DFT results

Sc5P4S [I4/mmm, #139] by HISS => mean atomic volume 18.4 Å3/atom
brucite-type Ni(OH)2(01-13) slab, terminated by 0.5 H (out of NiH2), with half a layer of O, Ni0.5H0.5 (out of NiH2), half a layer of O, half a layer of O, Ni0.5H1.5 (out of NiH2), half a layer of O, O, NiH1.5 (out of NiH2) and O beneath by r2SCAN+U+rVV10 => energy separation of unfilled surface states below the conduction-band bottom 0.59 eV, scalar surface stress ½ Tr f (positive if tensile) 0.4 N/m
SrRhO3 [Cmcm, #63] by DFT-r2SCAN => formation enthalpy -1.85 eV atom⁻¹
CaF2 [Fm-3m] by DFT-PBEsol => lowest zone-centre optic mode frequency (negative when imaginary) 248.9 cm^-1, average electronic part of the relative permittivity 2.324, isotropically averaged refractive index n(λ → ∞) 1.524, optical birefringence (extraordinary minus ordinary) 0.000 [experiment: electronic permittivity = 2.05 (fluorite, 300 K, FT-IR reflectivity and transmittance with Lorentz fit), refractive index = 1.434 (average index); CaF2 (Fm-3m): size of the birefringence = 0.0025 (evaporated film, from columnar microstructure, optic axis normal to film)]